Computed values

Task: estimate the hybrid DFT (HSE06) result for alpha-PbO2-type SnO2 in Pbcn.
Answer: calculated smallest direct gap 3.203 eV and median energy of the optical transitions 11.14 eV
Experimentally, SnO2 (Pbcn) has a band gap of 3.74 eV (film, optical transmission).

Task: estimate the HSE06+D3(BJ) result for PdSnS$_4$ in C2/m.
Answer: calculated smallest direct gap 1.681 eV

Task: estimate the HISS result for strontium molybdate(VI) in P2$_1$/c.
Answer: calculated smallest direct gap 6.711 eV

Q: What does r²SCAN+D3(BJ) give for C12H10O2 in P21/c?
A: The calculated smallest direct gap is 2.555 eV.

Task: estimate the optB88-vdW result for HfPtS$_2$Se$_2$ in Cm.
Answer: calculated smallest direct gap 0.831 eV

Task: estimate the DFT (r2SCAN) result for Cu4TeSeS6 in P1.
Answer: calculated smallest direct gap 0.983 eV

Q: What does hybrid DFT (HSE06) give for CsLiZnO2 in I-4m2?
A: The calculated smallest direct gap is 4.178 eV.

Q: What does HSE03 give for Al2BAs3 in Imm2 (-0.5% biaxial strain in the (100) plane)?
A: The calculated smallest direct gap is 1.601 eV, the energy relative to the unstrained cell is 0.687 meV/atom and the mean in-plane stress, positive in tension is -1.118 GPa.

Q: What does M11 give for ZrRuIrAl in F-43m?
A: The calculated smallest direct gap is 4.532 eV.

Q: What does hybrid DFT (HSE06) give for Ga3Al2P2Sb3 in R3m (-0.5% biaxial strain in the (0001) plane)?
A: The calculated smallest direct gap is 0.907 eV, the energy relative to the unstrained cell is 0.598 meV/atom and the mean in-plane stress, positive in tension is -0.763 GPa.

Q: What does N12 give for Ag2CdSiO4 in I-42m?
A: The calculated smallest direct gap is 0.658 eV.

Q: What does hybrid DFT (HSE06) give for the (010) surface of LaHS2 in P21/m (13.2 Å film)?
A: The calculated smallest direct gap is 3.765 eV.

Q: What does r²SCAN0 give for SiCl4 in I-43m (at 0.5 GPa)?
A: The calculated smallest direct gap is 8.673 eV.

Q: What does hybrid DFT (HSE06) give for Ba$_3$Zn$_2$O$_5$ in Immm?
A: The calculated smallest direct gap is 1.543 eV.

Q: What does GW (G0W0@HSE06) give for beta-bismuth orthoarsenate?
A: The calculated smallest direct gap is 5.315 eV.

Q: What does HSE12s give for CH$_2$As$_4$ in P1?
A: The calculated smallest direct gap is 1.730 eV and the hole mass (harmonic mean over directions) is 0.843 m_e.